First-principles data

r2SCAN meta-GGA run on α-CaB₂H₈ (space group No. 70) finished: average volume per atom = 9.5 A^3/atom
r2SCAN meta-GGA run on ZrSiC₂ (space group No. 156), +2.4% uniaxial strain parallel to [11-20] finished: average volume per atom = 13.5 A^3/atom
DFT (PBEsol) run on rock-salt YN (space group No. 225) finished: average volume per atom = 14.3 A^3/atom; vs experiment: volume = 14.50 Å³/atom (diffraction)
r2SCAN meta-GGA run on intermetallic ZrPtAu (space group No. 62) finished: average volume per atom = 18.1 A^3/atom
PET-OMAD-S (machine-learned potential) run on CsCl-type RuTi finished: average volume per atom = 14.1 A^3/atom; vs experiment: volume = 14.47 Å³/atom (diffraction)
r2SCAN+rVV10 run on AcHO (space group No. 166) finished: average volume per atom = 17.5 A^3/atom
PET-OMAD-S (machine-learned potential) run on In₃P₂As (space group No. 156) finished: average volume per atom = 26.3 A^3/atom
DFT (PBE) run on rock-salt YS (space group Fm-3m), +1.6% biaxial strain in the (001) plane finished: average volume per atom = 21.7 A^3/atom; vs experiment: unstrained YS (Fm-3m): volume = 20.65 Å³/atom (diffraction)
vdW-DF run on B2 ZnAu finished: average volume per atom = 17.2 A^3/atom; vs experiment: volume = 15.48 Å³/atom (diffraction)
r2SCAN+D4 run on BN (space group No. 67) finished: average volume per atom = 9.2 A^3/atom; vs experiment: BN (F-43m): volume = 5.91 Å³/atom (diffraction)
r2SCAN meta-GGA run on intermetallic Ag₂Pb₃Bi (space group No. 42) finished: average volume per atom = 26.4 A^3/atom
revPBE+D3(BJ) run on zinc-blende AlAs (space group F-43m) finished: average volume per atom = 22.7 A^3/atom; vs experiment: volume = 22.67 Å³/atom (diffraction)